{"formula": "CdIn2SnAs4", "sg": "I-42m, no. 121", "xc": "HSE", "theoretical smallest valence-to-conduction band gap at the same k-point [eV]": 0.323}
{"formula": "SrYAgS2Se", "sg": "Cmcm", "xc": "HSE", "theoretical smallest valence-to-conduction band gap at the same k-point [eV]": 2.553}
{"formula": "Ti4Ni4In2BiSb", "sg": "I-4, no. 82", "case": "-1% biaxial strain in the (001) plane", "xc": "GW (G₀W₀@r2SCAN)", "theoretical smallest valence-to-conduction band gap at the same k-point [eV]": 0.784}
{"formula": "α-silicon nitride", "xc": "evGW@r2SCAN", "theoretical smallest valence-to-conduction band gap at the same k-point [eV]": 6.905, "experimental value": "optical gap 5.6 eV (powder, diffuse reflectance edge)"}
{"formula": "RhGaSe3", "sg": "P2_1/m, no. 11", "case": "free-standing 2D crystal, 2 layers", "xc": "HSE06+D3", "theoretical smallest valence-to-conduction band gap at the same k-point [eV]": 1.750}
{"formula": "IrN2", "sg": "P21/c", "xc": "r2SCAN-L", "theoretical smallest valence-to-conduction band gap at the same k-point [eV]": 0.952}
{"formula": "C18H10Cl2", "sg": "P-1", "case": "at 4 GPa", "xc": "rev-vdW-DF2", "theoretical smallest valence-to-conduction band gap at the same k-point [eV]": 0.908}
{"formula": "C9H5F3MoO3", "sg": "P1", "case": "at 8 GPa", "xc": "HSE06+D3(BJ)", "theoretical smallest valence-to-conduction band gap at the same k-point [eV]": 4.260}
{"formula": "NaMgSb", "sg": "P4/nmm", "case": "-1% uniaxial strain along [110]", "xc": "GGA-PBEsol", "theoretical smallest valence-to-conduction band gap at the same k-point [eV]": 1.120}
{"formula": "HgPbSe2", "sg": "P-4m2, no. 115", "xc": "HSE", "theoretical smallest valence-to-conduction band gap at the same k-point [eV]": 1.167}
{"formula": "C7H5Br2NO2", "sg": "P-1, no. 2", "xc": "DD-r2SCANH", "theoretical smallest valence-to-conduction band gap at the same k-point [eV]": 5.102}
{"formula": "GeC", "sg": "P63/mmc", "xc": "N12", "theoretical smallest valence-to-conduction band gap at the same k-point [eV]": 0.696}
{"formula": "IrSbS", "sg": "Pca2_1, no. 29", "xc": "GW (G₀W₀@r2SCAN)", "theoretical smallest valence-to-conduction band gap at the same k-point [eV]": 2.187}
{"formula": "SrNbNO2", "sg": "I4cm, no. 108", "case": "-1% uniaxial strain along [110]", "xc": "r2SCAN0", "theoretical smallest valence-to-conduction band gap at the same k-point [eV]": 4.063, "E_strain [meV per atom]": 1.096, "axial stress under uniaxial loading (tensile positive) [GPa]": -2.629, "experimental value": "unstrained SrNbNO2 (perovskite, I4/mcm): band gap 1.8 eV (powder, UV-vis diffuse reflectance spectroscopy)"}
{"formula": "CsPdBr3", "sg": "C2/m, no. 12", "xc": "HSE", "theoretical smallest valence-to-conduction band gap at the same k-point [eV]": 2.599}
{"formula": "(110)-oriented La3AuS6 surface", "sg": "P-1, no. 2", "case": "14.2 Å film", "xc": "GGA-PBEsol", "theoretical smallest valence-to-conduction band gap at the same k-point [eV]": 0.831}
{"formula": "Cd3SnSeTe3", "sg": "R3m, no. 160", "xc": "GGA-PBEsol", "theoretical smallest valence-to-conduction band gap at the same k-point [eV]": 0.811}
{"formula": "Ga2Se2S", "sg": "Cm, no. 8", "case": "-4.5% biaxial strain in the (100) plane", "xc": "HSE06+D3(BJ)", "theoretical smallest valence-to-conduction band gap at the same k-point [eV]": 2.169, "E_strain [meV per atom]": 46.96, "mean in-plane stress σ∥ (positive = tensile) [GPa]": -8.178}
{"formula": "YSc6InN8", "sg": "C2/m, no. 12", "case": "+3% biaxial strain in the (001) plane", "xc": "PBE0", "theoretical smallest valence-to-conduction band gap at the same k-point [eV]": 2.151}
{"formula": "Ba4BiAsO8", "sg": "Cmmm, no. 65", "xc": "HSE", "theoretical smallest valence-to-conduction band gap at the same k-point [eV]": 3.083}
{"formula": "In4PAsSb2", "sg": "Pmm2, no. 25", "case": "+1% biaxial strain in the (001) plane, other dimensions held", "xc": "HSE", "theoretical smallest valence-to-conduction band gap at the same k-point [eV]": 0.263}
{"formula": "rock-salt strontium sulfide", "xc": "DD-r2SCANH", "theoretical smallest valence-to-conduction band gap at the same k-point [eV]": 4.691, "experimental value": "smallest direct gap 4.83 eV (NaCl structure, 2 K, at X)"}
{"formula": "KCd2InSe4", "sg": "I-42m, no. 121", "case": "+1% biaxial strain in the (001) plane", "xc": "HSE", "remark": "doubtful: it relaxed to a cell whose proportions differ from the given one's by over 8%", "theoretical smallest valence-to-conduction band gap at the same k-point [eV]": 1.605, "E_strain [meV per atom]": 0.418, "mean in-plane stress σ∥ (positive = tensile) [GPa]": 0.208}
{"formula": "AuBiS2", "sg": "R-3m, no. 166", "xc": "DSH", "theoretical smallest valence-to-conduction band gap at the same k-point [eV]": 2.633}